Computed values

In the lab, CuGaS2 (I-42d) shows a highest zone-centre phonon of 372 cm⁻¹ (chalcopyrite, Raman spectroscopy). chalcopyrite copper gallium sulfide was studied in HSE, where its ω_max(Γ) in HSE06 without LO-TO splitting equals 364 cm^-1, its HSE06 differential Raman cross section per unit volume of the most intense peak between 150 and 450 cm⁻¹ equals 2008.7 10⁻⁹ per cm and steradian, its HSE06 Raman efficiency summed over all non-longitudinal modes between 150 and 450 cm⁻¹ equals 3077.6 10⁻⁹ per cm and steradian, its integrated intensity of the strongest Raman peak between 150 and 450 cm⁻¹ relative to the whole spectrum (HSE06) equals 64 % and its HSE06 frequency of the most intense Raman mode in the 150–450 cm⁻¹ range equals 309 cm^-1.